First-principles data

CaCu2SiSe3Te (Cm), Cm order with 44% unlike pairs
functional: B1WC
computed band gap: 2.2 eV

monoclinic RbAcMnSe3 (P2_1/m)
functional: r2SCAN+rVV10
computed band gap: 2.2 eV

monoclinic AgTeCl (C2/m)
functional: hybrid DFT (HSE06)
computed band gap: 0.0 eV

C2H8N4O3 (P21/c)
functional: hybrid DFT (HSE06)
computed band gap: 6.9 eV

Y2O3 (R3)
functional: DFT (r2SCAN)
computed band gap: 2.6 eV
lab value: Y2O3 (Ia-3): band gap 5.6 eV (approximate)

rhombohedral Bi2(SO4)3 (R-3c)
functional: hybrid DFT (HSE06)
computed band gap: 5.4 eV

rhombohedral MgBi2Te4 (R-3m), +1.2% shear strain between [0001] and [1-100]
functional: rVV10
computed band gap: 0.5 eV

orthorhombic Ba3CuSb2O9 (Cmc2_1)
functional: DFT (r2SCAN)
computed band gap: 0.8 eV

CdSb-type ZnAs
functional: hybrid DFT (HSE06)
computed band gap: 0.9 eV
lab value: band gap 0.9 eV (diffuse reflectance)

monoclinic Mg(ClO4)2 (P2_1/c)
functional: DFT (r2SCAN)
computed band gap: 6.5 eV

orthorhombic DyAgZrS4 (Imma)
functional: DFT (r2SCAN)
remark: 4f levels left out
computed band gap: 0.9 eV

tetragonal In2PdNi (P4/mmm)
functional: HISS
computed band gap: 0.0 eV

monoclinic CoMnAsO6 (C2/c)
functional: hybrid DFT (HSE06)
computed band gap: 2.2 eV

tetragonal Sc4FeZn3 (P4/mmm)
functional: DFT (PBEsol)
computed band gap: 0.0 eV

orthorhombic BaInSi2Ge (Imm2), on the lattice of BaInGa2Ge
functional: optB88-vdW
computed band gap: 0.0 eV

monoclinic MgPb4Te2S2Se (C2/m)
functional: LC-ωPBE+SOC
computed band gap: 3.7 eV

SnS2 (I-42d)
functional: hybrid DFT (HSE06)
computed band gap: 3.0 eV
lab value: SnS2 (2H polytype, hexagonal layered, P-3m1): band gap 2.25 eV (single crystal, 300 K, FTIR optical absorption)

triclinic C2H6N10O2 (P-1), at 3 GPa
functional: GLLB-SC
computed band gap: 4.7 eV

monoclinic CoPt4Ni3Si4 (Pm), +1.5% biaxial strain in the (001) plane
functional: DFT (PBEsol)
computed band gap: 0.0 eV

SrSiN2 (Cmce)
functional: hybrid DFT (HSE06)
computed band gap: 3.8 eV
lab value: SrSiN2 (P21/c): band gap 4.2 eV (powder, diffuse reflectance)

tetragonal Ti5Rh4Pt (P4/mmm), (1 1 0) slab, 6.1 Å film
functional: DFT-LDA
computed band gap: 0.0 eV

monoclinic K2ZnCdSTe2 (Cm)
functional: TASK
computed band gap: 2.7 eV

orthorhombic Ba3Ga4 (Immm)
functional: DFT (r2SCAN)
computed band gap: 0.0 eV

NbBS (P-3m1)
functional: hybrid DFT (HSE06)
computed band gap: 0.0 eV

trigonal Sn3S2Te4 (P3m1), +4.5% uniaxial strain along [11-20]
functional: vdW-DF-C09
computed band gap: 0.0 eV

Na6TiBr8 (R-3m)
functional: hybrid DFT (HSE06)
computed band gap: 2.9 eV

BaCaMoF7 (P21/c)
functional: hybrid DFT (HSE06)
computed band gap: 4.5 eV

monoclinic Sr7NiGa16Te16Se16 (P2)
functional: HSEsol
computed band gap: 1.6 eV

CuPS (Pnma), (010) surface, 7.1 Å film
functional: hybrid DFT (HSE06)
computed band gap: 0.2 eV

rhombohedral Tl4La3CeS8 (R-3m)
functional: hybrid DFT (HSE06)
computed band gap: 2.5 eV

monoclinic LiAgPu2Se4 (P2/m)
functional: DFT (r2SCAN)
computed band gap: 0.4 eV

orthorhombic Sr2MnAs2 (Cmc2_1)
functional: hybrid DFT (HSE06)
computed band gap: 1.7 eV